Simulation summary

PBEsol run on LiO3Br (R3m) finished: volume = 16 Å³ per atom
PBE run on rhombohedral Ir3MnC (R3m) finished: volume = 13 Å³ per atom
PBE+D3(BJ) run on hexagonal GaBNAs (P-6m2), under biaxial strain of -1% in the (0001) plane finished: volume = 15 Å³ per atom
r2SCAN+rVV10 run on CsLi2AgPo2 (C2/m) finished: volume = 32 Å³ per atom
HSE06+D3 run on monoclinic Zr2ScO5Br (P21/m) finished: volume = 14 Å³ per atom
PBEsol run on CsCl-type cobalt monoaluminide, under biaxial strain of -0.5% in the (001) plane finished: volume = 11 Å³ per atom
PBE+D3(BJ) run on GaAlP2 (R3m) finished: volume = 20 Å³ per atom
r²SCAN run on FeSe2 (Pa-3) finished: volume = 16 Å³ per atom; vs experimental value: FeSe2 (Pnnm): volume = 16.52 Å³/atom (198 K, diffraction)